With r2SCAN, we obtain for Mg2Zn2Se3Te (C2) (remark: without LO-TO splitting) a highest Γ-point phonon frequency of 291 cm-1. Calculations on WMoRuCo (Pmm2) with MACE-MPA-0 (machine-learned potential) (remark: without LO-TO splitting) yield a highest Γ-point phonon frequency of 169 cm-1. Calculations on Mg2AsN3 (Cmc21) with r2SCAN (remark: without LO-TO splitting) yield a highest Γ-point phonon frequency of 838 cm-1. With PBEsol, we obtain for Ti4AuAg (Cmmm) (remark: without LO-TO splitting) a highest Γ-point phonon frequency of 300 cm-1. With r²SCAN+rVV10, we obtain for indium(III) sulfide (In2S3) (Cc) (remark: without LO-TO splitting) a highest Γ-point phonon frequency of 355 cm-1. In experiments on In2S3 (beta, I41/amd), the highest zone-centre phonon is 368 cm⁻¹ (300 K, Raman). Calculations on magnesium telluride (MgTe) (P3m1) with PBEsol (remark: without LO-TO splitting) yield a highest Γ-point phonon frequency of 278 cm-1. Calculations on ordered InSe0.75S0.25 (R3m) (+1% strain along the [11-20] axis, no transverse cell relaxation) with r²SCAN+D3(BJ) (remark: without LO-TO splitting) yield a highest Γ-point phonon frequency of 264 cm-1. Calculations on Pt5Ag (P-62m) with SevenNet-l3i5 (machine-learned potential) (remark: without LO-TO splitting) yield a highest Γ-point phonon frequency of 164 cm-1. Calculations on tribasic copper chloride (Cu2(OH)3Cl) (Pnma) with r2SCAN (remark: without LO-TO splitting) yield a highest Γ-point phonon frequency of 3536 cm-1. Calculations on VTi2W3 (P4/mmm) with MACE-MPA-0 (machine-learned potential) (remark: without LO-TO splitting) yield a highest Γ-point phonon frequency of 241 cm-1. Calculations on α-KrF2 (I4/mmm) (at 6 GPa) with HSE06+D3 (remark: without LO-TO splitting) yield a highest Γ-point phonon frequency of 545 cm-1. With r2SCAN, we obtain for MgSc2Co2 (Immm) (at a pressure of 1.5 GPa) (remark: without LO-TO splitting) a highest Γ-point phonon frequency of 337 cm-1. Calculations on CaPt3P (P4/nmm) with r2SCAN (remark: without LO-TO splitting) yield a highest Γ-point phonon frequency of 466 cm-1. Calculations on PtSSe (R-3m) with rev-vdW-DF2 (remark: without LO-TO splitting) yield a highest Γ-point phonon frequency of 331 cm-1. With PBEsol, we obtain for Ti4CoAg (P4/mmm) (remark: without LO-TO splitting) a highest Γ-point phonon frequency of 329 cm-1. Calculations on D019 MoCo3 (P63/mmc) with PET-OMat-S (machine-learned potential) (remark: without LO-TO splitting) yield a highest Γ-point phonon frequency of 285 cm-1. Calculations on GaAlPSb (Pmc21) with PBEsol (remark: without LO-TO splitting) yield a highest Γ-point phonon frequency of 429 cm-1. Calculations on AuIn3As2Te2 (P-4m2) with PET-OMat-S (machine-learned potential) (remark: without LO-TO splitting) yield a highest Γ-point phonon frequency of 197 cm-1. With BEEF-vdW, we obtain for ordered NaBr0.5I0.5 (R-3m) (remark: doubtful: the result may have an error that comes from the set-up or the analysis; without LO-TO splitting) a highest Γ-point phonon frequency of 203 cm-1. Calculations on tetragonal yttrium dicarbide ((001) in-plane biaxial strain of +2%, no out-of-plane cell relaxation) with HISS (remark: without LO-TO splitting) yield a highest Γ-point phonon frequency of 1780 cm-1. Calculations on CsAl(NH2)4 (P4/n) with r²SCAN+rVV10 (remark: without LO-TO splitting) yield a highest Γ-point phonon frequency of 3561 cm-1. With r²SCAN+U, we obtain for Sr2NiSbO6 (I4/m) (remark: without LO-TO splitting) a highest Γ-point phonon frequency of 718 cm-1. With r²SCAN+D3(BJ), we obtain for IBrCl2 (P-1) (at a pressure of 2 GPa) (remark: without LO-TO splitting) a highest Γ-point phonon frequency of 313 cm-1. With N12, we obtain for CaTiIrIn (F-43m) (remark: without LO-TO splitting) a highest Γ-point phonon frequency of 267 cm-1.